compound	unit cell volume (measured) [Å³]
Fe (Im-3m, 2 atoms per cell, diffraction)	23.67
Mn3GaN (Pm-3m, 5 atoms per cell, diffraction)	59.23
SrMg2Sb2 (P-3m1, 5 atoms per cell, diffraction)	149.8
TmNi2P2 (I4/mmm, Z = 2)	136.1
PuBrO (P4/nmm, 6 atoms per cell, diffraction)	122.5
CaV2P2H8O14 (P1, 27 atoms per cell, diffraction)	253.9
NbBr4 (C2/m, 20 atoms per cell, 298 K, diffraction)	578.7
K3PuP2S8 (P21/c, 56 atoms per cell, diffraction)	1473